## tetragonal NiRhIn2 (#123)
r2SCAN results
ε2^inter(3 eV): 8.2
ε2^inter(5 eV): 8.0

## tetragonal Mo4SiB (#124)
r2SCAN results
Mo 4d PDOS per atom integrated over occupied states: 5.2
EF-referenced center of mass of the occupied Mo 4d partial DOS: -3.00 eV
Si 3p PDOS per atom integrated over occupied states: 2.7
EF-referenced center of mass of the occupied Si 3p partial DOS: -4.86 eV
B 2p PDOS per atom integrated over occupied states: 2.4
EF-referenced center of mass of the occupied B 2p partial DOS: -4.12 eV

## Mn3Si (Fm-3m), -1.2% uniaxial strain along [001]
HSE06 results
remark: doubtful
energy difference ΔE with respect to the unstrained lattice: 1.172 meV per atom
uniaxial tensile stress (negative in compression): -2.656 GPa

## CaMnGe (P4/nmm)
r2SCAN results
Weiss temperature θW: -1880 K

## LaNiBi (F-43m), at 600 K
r2SCAN results
ω at 50% κph accumulation: 63 cm^-1
ω at 90% κph accumulation: 90 cm^-1

## RbCa2Nb3O10 (P4/mmm)
r2SCAN results
energy above the convex hull: 46 meV per atom
cohesive energy per atom: 6.30 eV per atom
density: 4.37 g/cc

## hexagonal Pt2Ta9S6 (#189)
r2SCAN results
computed band gap Eg: 0.00 eV

## In4Ga4Sn (I4/mmm)
r2SCAN results
Ga 4p PDOS per atom integrated over occupied states: 1.8
EF-referenced center of mass of the occupied Ga 4p partial DOS: -3.84 eV
Sn 5s PDOS per atom integrated over occupied states: 1.6
EF-referenced center of mass of the occupied Sn 5s partial DOS: -6.37 eV
Sn 5p PDOS per atom integrated over occupied states: 2.2
EF-referenced center of mass of the occupied Sn 5p partial DOS: -3.17 eV

## orthorhombic Ba5(BO3)3(CN) (#20)
r²SCAN+SOC results
spin splitting ΔEVB: 0.00 meV
CB spin splitting: 16 meV

## monoclinic ScPd2Zn2 (#12)
r2SCAN results
ε2^inter(3 eV): 9.6
ε2^inter(5 eV): 8.1

## orthorhombic Cu4Au3Zn (#71)
r2SCAN results
ε2^inter(3 eV): 7.5
ε2^inter(5 eV): 4.8

## Cu7Ag (Cmmm), (010) surface, ending in half a plane of CuAg over 2 Cu
r2SCAN results
surface energy: 1.59 J/m^2

## cubic VFe (#221)
r2SCAN results
d ln μ/d ln V of the magnetic moment μ: 2.63
bulk modulus (K): 111 GPa
observed: bulk modulus 176 GPa (ultrasonic pulse-echo)

## rhombohedral RbTl2CrBr6 (#148)
r²SCAN+U+rVV10 results
mean atomic spin moment of chromium including its induced spin density: 3 μB

## orthorhombic SrLa2TiN4 (#63)
r2SCAN results
EFG tensor eigenvalue Vzz for Sr: -2.16 ×10²¹ V/m²
ηQ(Sr): 0.49
Sr quadrupolar coupling constant CQ (absolute value): 15.9 MHz
maximum strontium nuclear quadrupole resonance (NQR) frequency: 2.60 MHz
EFG tensor eigenvalue Vzz for La: 3.35 ×10²¹ V/m²
ηQ(La): 0.07

## cubic dipotassium telluride (K2Te) (#225)
HSE06 results
computed band gap Eg: 3.00 eV

## triclinic lithium gadolinium double tungstate (LiGdW2O8) (#2)
r2SCAN results
computed smallest direct band-gap energy Eg,dir: 3.94 eV
computed E_gap with SO coupling: 3.81 eV

## cubic Mg2AuAg (#225)
r2SCAN results
cell volume per atom: 17.6 Å³/atom

## tetragonal Hf2Te (#129), (001)-oriented surface, slab: large
RPBE results
ΔE_Cl (RPBE): -0.30 eV

## orthorhombic Sc5Hf3 (#25)
r2SCAN results
cell volume per atom: 23.7 Å³/atom

## GaAl6Sb7 (R3m), neutral Ga-on-Sb antisite (site 2 of 7), 42-atom cell
optB88-vdW results
computed occupied-unoccupied gap: 0.000 eV

## monoclinic strontium sulphate (SrSO4) (#14)
r2SCAN results
remark: without LO-TO splitting
maximum zone-center phonon frequency (no LO-TO splitting): 1171 cm^-1
observed: SrSO4 (Pnma): highest zone-centre phonon 1190 cm⁻¹ (295 K, Raman spectroscopy)

## monoclinic Sr5PbO6 (#12)
r²SCAN shifted to the HSE06 gap+SOC results
threshold energy for direct absorption of 1 per micrometer: 3.75 eV
computed absorption edge offset above Eg: 0.00 eV
threshold energy for direct absorption of 10 per micrometer: 3.81 eV
589 nm absorption coefficient due to k-conserving transitions: 0.00 per μm
ideal solar conversion efficiency of a 0.5 micron thick PV cell without phonon-assisted absorption: 0.4 %

## monoclinic Nb2S3 (#7)
r2SCAN results
magnetic moment: 0.00 μ_B/atom

## trigonal FeTiSbO6 (#163)
r²SCAN+SOC results
magnetic anisotropy constant K: -0.29 MJ/m³
magnetic anisotropy energy (MAE): -0.18 meV per magnetic atom

## YAg(110)/HfPdSn(110) junction
r²SCAN+rVV10 results
minimum interfacial distance: 2.78 angstrom
interface dipole Δ: -0.985 eV

## tetragonal La-4310
r²SCAN+U results
remark: metallic, and in good metals electrons carry most of the heat
B/G ratio: 1.93
longitudinal sound velocity: 6.48 km/s
transverse sound velocity: 3.59 km/s
average acoustic velocity: 4.00 km/s
characteristic Debye temperature Θ: 518 K
theoretical minimum κL: 1.4 W/m·K
observed: La4Ni3O10 (trilayer Ruddlesden-Popper, monoclinic P21/a, P21/c): Debye temperature 450 K (single crystal, calorimetric, low-temperature heat capacity fit)

## MgZnSSe (Pm), +1.6% biaxial strain in the (001) plane
PBEsol results
frequency of the lowest Γ-point optical mode (negative values denote imaginary frequencies): 62.00 cm^-1
direction-averaged optical dielectric constant: 5.513
orientationally averaged refractive index in the long-wavelength limit: 2.348

## tetragonal silver tetraiodomercurate(II) (Ag2HgI4) (#82), holes in the valence band
r²SCAN+SOC results
Seebeck coefficient (1e+18 cm⁻³ doping, 300 K): 509 uV/K
Seebeck coefficient (1e+19 cm⁻³ doping, 300 K): 317 uV/K
Seebeck coefficient (1e+20 cm⁻³ doping, 300 K): 151 uV/K
Seebeck coefficient (1e+21 cm⁻³ doping, 300 K): 45 uV/K

## RbSbSiS4 (P21/m)
HSE06 results
computed band gap Eg: 2.54 eV

## PaFeAl2 (Cmcm)
r2SCAN results
formation enthalpy: -0.33 eV per atom

## Rb2PuZrTe4 (P2/m)
r²SCAN+rVV10 results
Pu 6d PDOS at EF (states/eV/Pu atom): 0.20
Pu 5f PDOS at EF (states/eV/Pu atom): 2.12
Zr 4d PDOS at EF (states/eV/Zr atom): 1.07
Te 5s PDOS at EF (states/eV/Te atom): 0.004
Te 5p PDOS at EF (states/eV/Te atom): 0.072